First-principles data

| formula | symmetry | theory | field gradient Vzz (Bi) [×10²¹ V/m²] | field gradient's asymmetry (Bi) | quadrupole coupling size (Bi) [MHz] | highest NQR line (Bi) [MHz] | field gradient Vzz (V) [×10²¹ V/m²] | field gradient's asymmetry (V) | lab value |
|---|---|---|---|---|---|---|---|---|---|
| tetragonal zircon BiVO4 | I41/amd, No. 141 | DFT (r2SCAN) | 9.11 | 0.00 | 93.0 | 15.5 | -3.15 | 0.00 | BiVO4 (C2/c): field gradient asymmetry = 0.38 (for V, by solid-state ⁵¹V NMR, on a polycrystal) |